Simulation summary

According to r2SCAN meta-GGA, Co2ZnB in C2/m has an unscreened plasma frequency of 2.66 eV, a Fermi velocity v$_F$ (rms) of 2.21 ×10⁵ m/s, a ρ$_{0λ}$ product of 17.1 ×10⁻¹⁶ Ω m², a smallest principal plasma frequency of 1.93 eV, a largest principal plasma frequency of 3.37 eV and a best-axis ρλ of 11.0 ×10⁻¹⁶ Ω m².

According to BEEF-vdW, Ga$_2$AlP$_3$ in #36 has a volume per atom of 21.0 Å³/atom.

As measured, Nb3Pt (Pm-3n) has a volume of 16.96 Å³/atom (diffraction). According to HSE03, Cr3Si-type Nb$_3$Pt has a volume per atom of 17.1 Å³/atom.

At the r2SCAN meta-GGA level, Zn3TeS2 in Cc shows a frequency of the strongest IR mode of 258 cm⁻¹, an IR intensity of the most intense mode of 372 km/mol, an IR intensity summed over all modes of 1560 km/mol and a frequency of the highest polar LO mode of 330 cm⁻¹.